Calculated properties

| crystal | space group | functional | result | measured |
|---|---|---|---|---|
| perovskite strontium metagermanate | - | DFT (r2SCAN) | average linear thermal expansion coefficient at 100 K 5.3 ppm/K; average linear thermal expansion coefficient at 200 K 9.6 ppm/K; average linear thermal expansion coefficient at 300 K 11.7 ppm/K; average linear thermal expansion coefficient at 400 K 12.7 ppm/K; average linear thermal expansion coefficient at 500 K 13.2 ppm/K; average linear thermal expansion coefficient at 700 K 13.8 ppm/K | - |
| cubic BAs | F-43m | DFT (r2SCAN) | average linear thermal expansion coefficient at 1000 K 6.6 ppm/K; average linear thermal expansion coefficient at 1300 K 6.8 ppm/K | - |
| Y₃GaO₆ (yttrium gallium oxide) | Cmc2₁ | DFT (r2SCAN) | average linear thermal expansion coefficient at 100 K 3.4 ppm/K; average linear thermal expansion coefficient at 200 K 6.6 ppm/K; average linear thermal expansion coefficient at 300 K 8.1 ppm/K; average linear thermal expansion coefficient at 400 K 8.8 ppm/K; average linear thermal expansion coefficient at 500 K 9.2 ppm/K; average linear thermal expansion coefficient at 700 K 9.6 ppm/K | linear thermal expansion coefficient = 10.7 10⁻⁶/K (polycrystal, 69.98% dense, 295 to 1273 K, dilatometry) |
| Hf₂(CN₂)N₂ | P-3m1 | DFT (r2SCAN) | average linear thermal expansion coefficient at 1000 K 8.5 ppm/K; average linear thermal expansion coefficient at 1300 K 8.6 ppm/K | - |
| foordite (tin niobate) | - | DFT (r2SCAN) | average linear thermal expansion coefficient at 100 K 2.8 ppm/K; average linear thermal expansion coefficient at 200 K 4.7 ppm/K; average linear thermal expansion coefficient at 300 K 5.7 ppm/K; average linear thermal expansion coefficient at 400 K 6.2 ppm/K; average linear thermal expansion coefficient at 500 K 6.5 ppm/K; average linear thermal expansion coefficient at 700 K 6.8 ppm/K | - |
| cotunnite hafnium(IV) oxide | - | DFT (r2SCAN) | average linear thermal expansion coefficient at 1000 K 10.2 ppm/K | - |
| ThSi2-type yttrium disilicide | - | DFT (r2SCAN) | average linear thermal expansion coefficient at 100 K 10.3 ppm/K; average linear thermal expansion coefficient at 200 K 14.6 ppm/K; average linear thermal expansion coefficient at 400 K 16.7 ppm/K | - |
| ordered W₀.₇₅Mo₀.₂₅S₂ | P-6m2 | r2SCAN+rVV10 | average linear thermal expansion coefficient at 100 K 4.1 ppm/K; average linear thermal expansion coefficient at 200 K 6.2 ppm/K; average linear thermal expansion coefficient at 300 K 7.0 ppm/K; average linear thermal expansion coefficient at 400 K 7.4 ppm/K; average linear thermal expansion coefficient at 500 K 7.6 ppm/K; average linear thermal expansion coefficient at 700 K 7.7 ppm/K | - |